DFT results

HfZr$_{2}$TaS$_{8}$ (space group C2/m); SG4; electronic DOS in a window of about ±0.4 eV centered on the Fermi energy: 0.291 states/eV per atom
GaAlTeO$_{6}$ (space group P4$_{2}$nm); r2SCAN; F$_{vib}$(50 K): 83 meV atom⁻¹; F$_{vib}$(100 K): 82 meV atom⁻¹; F$_{vib}$(200 K): 77 meV atom⁻¹; F$_{vib}$(298 K): 66 meV atom⁻¹; F$_{vib}$(600 K): -1 meV atom⁻¹; F$_{vib}$(1000 K): -144 meV atom⁻¹
KMgBi (space group P4/nmm), free carriers (electrons); HSE06 + SOC; maximum PF/τ at 900 K with a Seebeck coefficient of at least 100 μV/K in magnitude: 5.4 ×10¹⁰ W/(m K² s)
VNiRh$_{2}$ (space group P4/mmm); r2SCAN; absolute value of the nuclear quadrupole coupling constant of nickel: 5.47 MHz; highest nuclear quadrupole resonance frequency of nickel: 2.73 MHz; principal component of the electric field gradient at the rhodium site: -4.23 ×10²¹ V/m²; rhodium electric field gradient (EFG) asymmetry parameter: 0.95
Ba$_{3}$CaPb$_{2}$O$_{6}$ (space group P$\bar{3}$m1); r2SCAN; r2SCAN band gap before spin-orbit correction: 2.71 eV
Cu$_{3}$Ag$_{2}$Zn$_{4}$ (space group C2/m); r2SCAN; bulk modulus B: 122 GPa
BaZn$_{2}$SnCl$_{8}$ (space group P$\bar{3}$); r²SCAN+rVV10; avg. Bader charge (Ba): 1.70 e; avg. Bader charge (Zn): 1.16 e; avg. Bader charge (Sn): 1.37 e; avg. Bader charge (Cl): -0.67 e
Al$_{2}$V$_{2}$O$_{7}$ (space group C2/c), (001) face, slab thickness = 4.8 Å; r2SCAN; surface formation energy: 1.48 J/m2
NpO$_{2}$Br$_{2}$ (space group I4/mmm); r²SCAN+rVV10; E(VB) − E(VB−1) in the spin channel of the valence-band maximum: 0.00 eV
Ba$_{8}$Ru$_{7}$O$_{24}$ (space group P$\bar{3}$m1); r2SCAN; elastic shear modulus: 52 GPa; tensile modulus: 134 GPa
C$_{3}$IN (space group P2$_{1}$/m), 1.5 GPa; rVV10; wavenumber of the lowest-lying optical phonon at the Brillouin zone centre (negative if imaginary): 45.54 cm⁻¹
β-GaSe (space group P63/mmc), -1% biaxial strain in the (10-10) plane; HSE06+D3; theoretical min. direct gap: 1.951 eV; vs experiment: unstrained GaSe (P63/mmc): smallest direct gap 1.97 eV (powder, diffuse reflectance)
Pt2GeSi (space group P4/nmm), on the lattice of Ni2GeSi; HSE06; electronic DOS in a window of about ±0.2 eV centered on the Fermi energy: 0.082 states/eV per atom
Y$_{5}$Cu$_{2}$Ga (space group I4/mcm); r2SCAN; principal component of the electric field gradient at the copper site: -3.53 ×10²¹ V/m²; absolute value of the nuclear quadrupole coupling constant of copper: 18.8 MHz; highest nuclear quadrupole resonance frequency of copper: 9.61 MHz
Hf2TiS6 (space group C2/m), Nb on Hf's site; HSE06; (+/0) thermodynamic transition level above the valence band edge: 0.83 eV; (+/0) thermodynamic transition level below the conduction band edge: 0.48 eV
Ag2SiF6 (space group C2/m); r2SCAN; static dielectric constant κ: 6.6
MgGaAlO4 (space group P4122); r2SCAN; average Bader volume per Mg atom: 5.1 Å³; average Bader volume per Ga atom: 6.9 Å³; average Bader volume per Al atom: 3.2 Å³; average Bader volume per O atom: 13.5 Å³
C$_{14}$H$_{14}$CuN$_{4}$O$_{6}$ (space group P$\bar{1}$); r²SCAN+rVV10; formation energy: -0.28 eV per atom
ThCu$_{2}$P$_{2}$ (0001)/Ca$_{5}$P$_{3}$O$_{12}$F (11$\bar{2}$0); r²SCAN+rVV10; ideal work of separation: 0.612 J/m2; minimum atom–atom distance between film and substrate: 2.00 Å; interfacial dipole energy: 1.02 eV
Ti$_{2}$RhGa$_{2}$ (space group P4/mbm); r2SCAN; Re(ε) at 633 nm: 7.7; imaginary part of the relative permittivity at 633 nm: 29
InGa$_{2}$BP$_{4}$ (space group R3m); HISS; volume per atom: 19.1 Å³/atom
Cs$_{2}$NbF$_{7}$ (space group C2/c); r2SCAN; effective hole mass along the crystallographic c axis: 15 m_0; effective mass of holes in the b direction: 31 m_0
Bi$_{3}$SbO$_{7}$ (space group P$\bar{1}$), Sn$_\text{Bi}$ center, crystallographic site 2i, (x, y, z) = (0.26, 0.54, 0.37); r²SCAN with HSE06 band edges; emission FWHM at 300 K for electron capture in charge state 0: 0.63 eV
InP (100)/InGaAs$_{2}$ (001) [zincblende (100)], fit 4; r²SCAN+rVV10; d$_{min}$ across the interface: 2.41 Å
CaMg$_{2}$Au (space group Cmcm), dilute Sn dopant; r2SCAN (remark: it replaces Au); enthalpy of solution at saturation: 0.58 eV; volume change ΔV: 7.5 Å³ per solute atom
yttrium(III) telluride (space group C2/m); r²SCAN+rVV10; energy above the convex hull: 0.0 meV atom⁻¹; cohesive energy (E$_{coh}$): 4.92 eV per atom; density: 5.39 g/cm^3; spin-orbit-corrected formation energy per atom: -1.675 eV per atom
Cd$_{3}$Hg$_{2}$Se$_{5}$ (space group R3m); HSE06; theoretical widest DOS gap near the Fermi level E$_{F}$: 0.667 eV; theoretical energy gap between occupied and unoccupied states: 0.667 eV
YCuP$_{2}$ (space group I$\bar{4}$m2); PBEsol; electronic DOS in a window of about ±0.2 eV centered on the Fermi energy: 0.275 states/eV per atom; isotropic shear modulus μ (Hill approximation): 68.21 GPa; VRH-averaged elastic modulus E: 169.7 GPa; elastic modulus C$_{11}$: 200.4 GPa; elastic modulus C$_{12}$: 81.24 GPa; elastic modulus C$_{13}$: 65.30 GPa
Co$_{3}$NiN (space group Pm$\bar{3}$m); r²SCAN + SOC; m$_{orb}$(Co) for M ∥ a: 0.049 μB; m$_{orb}$(Ni) for M ∥ a: 0.053 μB; m$_{orb}$(N) for M ∥ a: 0.003 μB
Ge2As2Se5 (space group P-3m1), electrons; r²SCAN + SOC (remark: The undoped crystal's own electrons and holes change the coefficient by 10 μV/K or more up to 10¹⁸ per cm³ at 600 K and up to 10¹⁹ at 900 K, and the second set's often at heavier doping and lower temperature too. Those values hang on the gap, and on giving electrons and holes the same relaxation time. r2SCAN usually makes a gap too narrow. HSE06 gives these bands a gap of 0.70 eV); Seebeck coefficient α for a doping density of 1e+18/cm³ at 300 K: -494 μV K⁻¹; Seebeck coefficient α for a doping density of 1e+19/cm³ at 300 K: -299 μV K⁻¹; Seebeck coefficient α for a doping density of 1e+20/cm³ at 300 K: -119 μV K⁻¹; Seebeck coefficient α for a doping density of 1e+21/cm³ at 300 K: -55 μV K⁻¹
Sr$_{3}$YbMn$_{2}$O$_{8}$ (space group Amm2); r²SCAN+U; density of states at the Fermi level with spin-orbit coupling: 0.33 per eV per atom
Fr$_{3}$H$_{2}$Br (space group P$\bar{3}$m1); r²SCAN+rVV10; formation energy: -0.79 eV per atom